Calculated properties

Compound	Space group	Case	Method	Remark	Result	experiment
Sc(OH)Br2·5H2O	P-1	-	r²SCAN+rVV10	-	elastic constant C$_{11}$ 23.8 GPa; elastic constant C$_{12}$ 15.2 GPa; elastic constant C$_{13}$ 23.2 GPa; elastic constant C$_{22}$ 44.1 GPa; elastic constant C$_{23}$ 24.8 GPa; elastic constant C$_{33}$ 46.9 GPa	-
Cs$_{2}$Rb$_{2}$ZnAs$_{2}$	R$\bar{3}$m, No. 166	-	r²SCAN+rVV10	-	electron mass m* in the basal (ab) plane 0.28 m_0; effective mass of electrons along the crystallographic c axis 0.30 m_0	-
CdHgZn$_{2}$Se$_{4}$	Cm, No. 8	+1% uniaxial strain along [100]	HSE06	-	unit-cell edge length a 15.64 Å; lattice parameter b 4.168 Å; lattice parameter c 7.280 Å; calculated density 6.026 g/cm3; ⟨d$_{NN}$⟩ 2.524 Å; minimum first-shell coordination distance d$_{min}$ of Cd 2.637 Å	-
Ta7W	R-3m	(01-12) surface	r²SCAN+rVV10	-	surface energy γ 3.0 J m-2	-
MgSnO$_{3}$ (magnesium metastannate)	P2$_{1}$/m, No. 11	-1.6% uniaxial strain along [010]	PET-OMat-S (machine-learned potential)	-	elastic strain energy 2.152 meV atom⁻¹; tension-positive uniaxial stress -3.192 GPa	-
CuCr(PO$_{4}$)$_{2}$	P2$_{1}$/m, No. 11	-	r²SCAN+U	-	E_above_hull 64 meV atom⁻¹; calculated density 3.82 g/cm3	-
K3Pr2TbSe6	C2/m	-	HSE06	4f levels left out	computed direct band gap 3.08 eV	-
SnVO4	Cmmm	at 600 K	r²SCAN+U	-	phonon thermal conductivity (κ$_{ph}$) 10 W m⁻¹ K⁻¹; isotopically pure κ$_{ph}$ 10 W m⁻¹ K⁻¹; κ$_{L}$ at 100 nm grain size 7.9 W m⁻¹ K⁻¹; lattice thermal diffusivity 2.9 mm²/s; volumetric heat capacity at constant volume 3.47 MJ/(m³ K); anharmonic phonon line width in % of frequency (heat-capacity-weighted average) 3.9	-
TlCuS	P4/nmm, No. 129	-	TM	doubtful: it includes the strain energy of another functional's geometry	formation energy from the elements -0.3 eV/atom	formation enthalpy -88.31 kJ/mol (298 K, EMF of cells with a Cu+ solid electrolyte)
InPuCl$_{5}$	P1, No. 1	-	r²SCAN+U	-	total magnetic moment per atom 0.0 μ_B/atom	-
LiNpO$_{2}$(AsO$_{4}$)	P$\bar{1}$, No. 2	-	HSE06	-	magnitude of the largest Np magnetic moment within atomic spheres 0.81 μ_B	-
Zn$_{2}$Ga$_{4}$Al$_{5}$	P$\bar{1}$, No. 2	-	r2SCAN	-	elastic constant C$_{45}$ -1.1 GPa; elastic constant C$_{46}$ 0.9 GPa; elastic constant C$_{56}$ 4.9 GPa	-